Computed values

cubic Mn3CoSi [P213]; r2SCAN+rVV10; ρ_calc: 6.84 g/cc; cohesive energy: 4.34 eV atom⁻¹; DOS(EF): 0.50 per eV per atom
orthorhombic Cu3CoO4 [Pmma]; r2SCAN+U; ρ_calc: 6.37 g/cc
orthorhombic LiGeSbTe [Pmn21]; hybrid DFT (HSE06); E_f: -0.35 eV atom⁻¹
CsCl-type RbH; r2SCAN+rVV10, averaged at 300 K; average hole effective mass: 0.55 m₀
monoclinic Ca2MnTiO6 [P21/c]; DFT (PBE); E_f: -2.73 eV atom⁻¹
orthorhombic AgMo [Cmme]; TPSS (remark: doubtful: it includes the strain energy of another functional's geometry); E_f: 0.26 eV atom⁻¹
tetragonal CaMgCu2Ge2 [P4/nmm]; DFT (PBEsol); volume per atom: 17.8 Å^3/atom
monoclinic NiTe2 [C2/c]; a learned potential, harmonic, on a structure that the potential relaxed and DFT didn't; minimum optical mode frequency at Γ from a machine-learning force field (MLFF, imaginary modes negative): 61 1/cm; ω_max(Γ) (MLIP, no LO-TO splitting): 274 1/cm; lowest cell-doubling zone-boundary phonon frequency (MLIP, imaginary modes shown as negative): -3 1/cm; highest phonon frequency from a machine-learned interatomic potential: 275 1/cm
monoclinic Tl3AgTe2 [P21/c]; hybrid DFT (HSE06); calculated direct band gap: 1.13 eV
tetragonal KLiS [P4/nmm]; r2SCAN+rVV10; bulk modulus K: 32 GPa
orthorhombic HfNi2CuBe2 [Cmmm]; DFT (r2SCAN); ρ_calc: 9.09 g/cc; cohesive energy: 4.86 eV atom⁻¹; DOS(EF): 0.58 per eV per atom
hexagonal LaI3 [P63/m]; r2SCAN+rVV10; net magnetic moment μ: 0.00 Bohr magnetons per atom
rhombohedral BiSbSe3 [R3m], 2D sheet, 1-layer-thick film; PBE+D3(BJ); cleavage energy: 0.41 J m-2
full-Heusler TaRu2Al, same cell size and shape as MoRu2Al; MACE-MPA-0 (machine-learned potential); G_VRH: 165.8 GPa; aggregate Young's modulus Y (VRH): 429.8 GPa; c11: 568.9 GPa; c12: 242.5 GPa; c44: 167.6 GPa; ν_VRH: 0.296
Cs2PdCl4F [I4/mmm]; DFT (r2SCAN); volume per atom: 31.8 Å^3/atom
zinc-doped CuI with a dopant concentration of 10^15 cm⁻³, annealed at 200 °C after growth at 280 °C, an anion share of 1 and a hydrogen partial pressure of 10^−3 bar; HSE (33% exact exchange) defect energies with mass action (remark: hydrogen from H2 or its compound with the anion, whichever gives it the lower chemical potential); decimal logarithm of the hole number density per cubic centimetre: 20.71; compensating charge density (log10 of the value in cm⁻³): 12.03
tetragonal LuMg2 [I4/mmm]; DFT (r2SCAN); volume per atom: 24.6 Å^3/atom
hexagonal ThAuGe [P-6m2]; DFT (r2SCAN); ρ_calc: 12.11 g/cc; cohesive energy: 5.23 eV atom⁻¹; DOS(EF): 0.723 per eV per atom
KCu2F6 [Ima2]; DFT (r2SCAN); ρ_calc: 3.58 g/cc; energy above the convex hull of competing phases: 6 meV atom⁻¹; cohesive energy: 3.64 eV atom⁻¹; DOS(EF): 0.13 per eV per atom
trigonal Pd5Pb4 [P-3m1]; r2SCAN+rVV10; E_f: -0.17 eV atom⁻¹
monoclinic LuS2 [P21/c]; hybrid DFT (HSE06); calculated direct band gap: 2.27 eV; ρ_calc: 6.90 g/cc; energy above the convex hull of competing phases: 85 meV atom⁻¹
trigonal Y2O2S; DD-r2SCANH with spin-orbit coupling; calculated Eg: 4.84 eV [measured: band gap = 4.6 eV]
NaAgO2 [Pnma]; DFT (r2SCAN); highest Γ-point phonon frequency without LO–TO splitting: 596 1/cm
rhombohedral Hf2Mo3Zn [R-3m]; a learned potential, on a structure that the potential relaxed and DFT didn't; equilibrium volume V0 from ML force field relaxation only (no DFT relaxation): 17.34 Å^3/atom; MLFF formation energy E_form of the MLFF-optimised structure without DFT re-optimisation: -0.102 eV atom⁻¹; MLP-predicted formation energy with respect to competing phases for a structure relaxed by the MLP only, without DFT: 69 meV atom⁻¹